When Na5AgAs2S8 [Pm] is calculated with M06-2X, the calculated minimum direct band gap is 5.299 eV.
We ran HSEsol on rhombohedral HfZnO3 [R-3] and found that its calculated minimum direct band gap is 5.902 eV.
When tetragonal Cd2Rb2F4BrCl [I4mm] is calculated with HSE06 hybrid DFT, the calculated minimum direct band gap is 4.634 eV.
We ran HISS on Föppl-structure LiO (under biaxial strain of +2% in the (11-20) plane, other dimensions fixed) and found that its calculated minimum direct band gap is 5.490 eV. Experimentally, unstrained LiO (P63/mmc) has an optical gap of 3.0 eV (powder, 295 K, UV/Vis diffuse reflectance).
When CsCl-type CsBr [Pm-3m] (-0.8% biaxial strain in the (110) plane) is calculated with GW (G0W0 from r2SCAN), the calculated minimum direct band gap is 6.990 eV. In the lab, unstrained CsBr (Pm-3m) shows a band gap of 7.3 eV.
We ran HSE06 hybrid DFT on cubic Al5CuSe8 [F-43m] (in the unit cell of CuCr5Se8) and found that its calculated minimum direct band gap is 1.918 eV.
We ran r2SCAN meta-GGA on trirutile WNbLiO6 and found that its calculated minimum direct band gap is 2.905 eV.
When orthorhombic SiC [Imm2] ((100)-plane biaxial strain: +1.6%) is calculated with HSE06 hybrid DFT, the calculated minimum direct band gap is 2.639 eV. As measured, unstrained SiC (cubic, F-43m) has a smallest direct gap of 6.0 eV (300 K).
We ran WC on rhombohedral In4CdP4S [R3m] and found that its calculated minimum direct band gap is 0.463 eV.
When CsCdTlF4 [I4mm] is calculated with HSE06 hybrid DFT, the calculated minimum direct band gap is 5.761 eV and the hole conductivity effective mass (directional harmonic mean) is 1.845 m_0.
When C10H6B2F4N4 [C2/m] (at 6 GPa) is calculated with evGW0@r2SCAN, the calculated minimum direct band gap is 6.519 eV.
We ran rVV10 on CdI2-type SnSe2 (remark: doubtful: the gap is so narrow that the bands may be crossed or inverted) and found that its calculated minimum direct band gap is 0.311 eV. Experimentally, it has a smallest direct gap of 1.62 eV (optical measurement).
We ran DFT-LDA on tetragonal AgK2SbO4 [I-4] (under biaxial strain of +2% in the (001) plane, other dimensions fixed) and found that its calculated minimum direct band gap is 0.683 eV.
We ran LAK on Al2BN2P [Imm2] and found that its calculated minimum direct band gap is 2.218 eV.
We ran PBE0+SOC on tetragonal B3As2Sb [P-4m2] and found that its calculated minimum direct band gap is 1.865 eV.
When rhombohedral ZrLa2MgO6 [R-3] ((0001)-plane biaxial strain: +1%) is calculated with HSE06 hybrid DFT, the calculated minimum direct band gap is 5.985 eV, the median optical excitation energy is 10.19 eV, the strain-induced change in total energy is 2.675 meV atom⁻¹ and the direction-averaged in-plane stress σip (positive for tension) is 3.542 GPa.
When Cd3Mg2STe4 [R3m] is calculated with r2SCAN meta-GGA, the calculated minimum direct band gap is 0.923 eV.
We ran HSE06 hybrid DFT on monoclinic Cd2AgCu3Si2Se8 [C2] and found that its calculated minimum direct band gap is 1.476 eV.
We ran HSE06 hybrid DFT on monoclinic Ga2Na6As3P [Cm] and found that its calculated minimum direct band gap is 1.535 eV.
We ran GW (G0W0 from HSE06) on Ga4AlBAs6 [P3m1] and found that its calculated minimum direct band gap is 0.924 eV.
We ran HSE06 hybrid DFT on Sn4PbTe5 [I4/mmm] and found that its calculated minimum direct band gap is 0.412 eV.
When beta-GaAgO2 ((100)-plane biaxial strain: +1%) is calculated with TM, the calculated minimum direct band gap is 0.400 eV. Measurements on unstrained GaAgO2 (β, cristobalite structure, Pna21) find a band gap of 2.18 eV.
When trigonal PtSnZr2Se8 [P3m1] (under biaxial strain of +3% in the (0001) plane, other dimensions fixed) is calculated with r2SCAN+SOC, the calculated minimum direct band gap is 0.921 eV.
When orthorhombic C5H3Br2N [Fmm2] is calculated with optB88-vdW, the calculated minimum direct band gap is 3.605 eV.